Calculations on MgHg3SeTe3 [#160] with HISS yield a calculated smallest direct gap of 0.498 eV and a m_h* (harmonic average over directions) of 0.118 m_e.
With r2SCAN+rVV10, we obtain for PbCdBr2I2 [#12] ([010], [001] shear strain component = +2.25%) a calculated smallest direct gap of 3.228 eV.
Calculations on Be3ZnCd2Se3Te3 [#157] with HSE06 yield a calculated smallest direct gap of 2.342 eV.
Calculations on HgBrI [#36] (at p = 2 GPa) with vdW-DF-C09 (remark: doubtful) yield a calculated smallest direct gap of 1.291 eV. When HgBrI (alloy, Cmc21) at ambient pressure is measured, the band gap is 2.7 eV (approximate absorption edge from UV-vis diffuse reflectance).
With B1WC, we obtain for CsInBr2 [#166] ((0001)-plane biaxial strain: +2.25%) a calculated smallest direct gap of 3.756 eV, a ΔE vs. the undeformed cell of 1.387 meV per atom and an average in-plane stress (σ_xx + σ_yy)/2 (tensile > 0) of 0.308 GPa.
With r2SCAN+D3(BJ), we obtain for Y3ScGa4O12 [Pm] (on the lattice of Y3ScAl4O12) a calculated smallest direct gap of 5.668 eV.
Calculations on KNa2ZnH5 [#71] ((001)-plane biaxial strain: -0.5%) with r2SCAN+D3(BJ)-ATM yield a calculated smallest direct gap of 2.326 eV.
With M11, we obtain for Ag2CdSnTe4 [#121] (ε_[001] = +2%, uniaxial) a calculated smallest direct gap of 4.503 eV and a median optical transition energy of 8.496 eV.
Calculations on Ba2Sb2O7 [#74] with TM yield a calculated smallest direct gap of 1.739 eV.
With LDA, we obtain for InGa2Al3N6 [#156] ((0001)-plane biaxial strain: -1.5%) a calculated smallest direct gap of 1.122 eV.
Calculations on RaP2O6 [P-31m] with r2SCAN+D4 yield a calculated smallest direct gap of 5.249 eV.
With HSE06, we obtain for Mg8SeTe7 [#42] a calculated smallest direct gap of 3.141 eV.